Task: estimate the r²SCAN result for GeNbS4 (C2/m).
Answer: calculated density 3.96 g/cm^3, cohesive energy 4.40 eV atom⁻¹ and D(EF) 0.258 per eV per atom

Q: What does r2SCAN+rVV10 give for cubic Y₃SnC (#221)?
A: The calculated density is 5.71 g/cm^3, the cohesive energy is 5.65 eV atom⁻¹ and the D(EF) is 0.43 per eV per atom.

Q: What does r²SCAN give for tetragonal Sc₂HfZr₄Ir₃ (#127)?
A: The ΔEf is -0.68 eV atom⁻¹.

Q: What does HSE give for orthorhombic SrCu₂SnSe₄ (#40)?
A: The calculated direct gap Eg^dir is 1.47 eV.

Q: What does r2SCAN+rVV10 give for hexagonal La₂NiZnI (#187)?
A: The volume is 27.4 A^3/atom.

Task: estimate the optB86b-vdW result for rutile GeO2 (P42/mnm) (+1.5% biaxial strain in the (100) plane).
Answer: volume 9.7 A^3/atom
In experiments on unstrained GeO2 (P42/mnm), the volume is 9.20 Å³/atom (diffraction).

Q: What does r2SCAN+rVV10 give for WTe (P63/m)?
A: The hyperbolic bandwidth is 0.00 eV, the CIELAB chroma is 1, the L* is 68, the redness (a*) is 1, the colour coordinate b* is -1 and the minimum plasma energy over polarizations is 1.08 eV.

Q: What does r²SCAN give for SiB6O11 (C2)?
A: The ΔEf is -2.59 eV atom⁻¹.

Q: What does r2SCAN+U give for orthorhombic MgNiTiO₄ (#74)?
A: The calculated density is 4.35 g/cm^3 and the decomposition energy ΔEd (compound minus competing phases) is 100 meV per atom.

Task: estimate the GGA-PBE result for orthorhombic SmDy₂O₄I (#63) (remark: 4f levels left out).
Answer: calculated band gap Eg 4.30 eV

Task: estimate the r2SCAN+U+rVV10 result for monoclinic MgCoWCl₇ (#12).
Answer: maximum local magnetic moment 2.64 Bohr magnetons, magnetization 0.00 T and energy gain of the FM state over the most stable alternative spin configuration -21 meV per magnetic atom

Task: estimate the HSE result for cubic Ag₃AsO₄ (#218).
Answer: net magnetic moment μ 0.00 Bohr magnetons per atom

Task: estimate the r²SCAN result for orthorhombic Li₂CuSiP (#25).
Answer: volume 17.5 A^3/atom

Task: estimate the HSE06@PBE result for cubic CsAu (#221) ((110)-plane biaxial strain: -1.2%).
Answer: calculated smallest direct gap 1.391 eV

Task: estimate the GGA-PBEsol result for trigonal Cs₃Br₂Cl (#164) (remark: doubtful).
Answer: hole effective mass (harmonic mean over directions) 1.124 m_0

Task: estimate the r²SCAN result for cubic K₄PdSn₄ (#216).
Answer: ΔEf -0.19 eV atom⁻¹